Calculated properties

Calculations on LuAg3Sc2S6 (space group P-31m) with r2SCAN+rVV10 yield a formation energy from the elements of -1.46 eV/atom.

Calculations on Ti2Cd (space group I4/mmm) (on the lattice of Ti2Pd) with GGA-PBEsol yield a mean density of states in a window of roughly ±0.2 eV centred on E_F of 0.960 states/eV per atom, an average v_F of 2.827 10⁵ m/s, an orientationally averaged unscreened plasma frequency of 4.031 eV, a Drude plasma frequency for light polarized in the basal plane of 4.355 eV, an ω_p ∥ c of 3.290 eV and a ρ_0λ averaged over transport directions of 10.92 10⁻¹⁶ Ω m².

With GGA-PBE, we obtain for FeV₂B₄ (space group Immm, orthorhombic) an average volume per atom of 8.4 Å^3/atom.

Calculations on Ba2NiF6 (space group I4/mmm) with r2SCAN+rVV10 yield a G-modulus of 37 GPa and an E-modulus of 94 GPa.

With LDA (VWN), we obtain for a free-standing 2D crystal of bismuth telluride (Bi₂Te₃) (space group R-3m, rhombohedral) (thickness of 2 layers) (remark: doubtful: it includes the strain energy of another functional's geometry) a cleavage energy of 0.32 J m⁻².

Calculations on ZrCuRbS₃ (space group Cmmm, orthorhombic) with HSE yield a calculated direct band gap of 1.35 eV. Experiment gives ZrCuRbS3 (Cmcm) a band gap of 1.44 eV (diffuse reflectance).

Calculations on wurtzite ZnO (space group P63mc) (+1% uniaxial strain along [11-20], other dimensions held) with LDA yield a calculated lowest direct band-gap energy E_dir of 0.714 eV. Measurements on unstrained ZnO (P63mc) find a band gap of 3.37 eV (powder, 10 K, photoluminescence).

Calculations on Mo₂LaSi₂B (space group P4/mmm, tetragonal) with PBEsol, Reuss's bound at 300 K yield a B_R (300 K, PBEsol) of 152.1 GPa.

With r²SCAN, we obtain for Ni₂LaH₇ (space group Amm2, orthorhombic) a formation energy from the elements of -0.33 eV/atom.

With r²SCAN, we obtain for Zr5Os4Cu (space group P4/nmm) a bulk modulus B of 199 GPa.

Calculations on GaInP₂ (space group P3m1, trigonal) (uniaxial [0001] strain of +1.2%) with GGA-PBEsol yield a calculated band gap of 0.57 eV. Experiment gives unstrained GaInP2 (phase not stated) a band gap of 1.86 eV (lattice-matched to GaAs; varies with ordering).

With r²SCAN, we obtain for calcium sulfate (CaSO₄) (space group I4₁/amd, tetragonal) a formation energy from the elements of -2.38 eV/atom. Experimentally, CaSO4 (Cmcm) has a formation enthalpy of -1432.7 kJ/mol (298 K).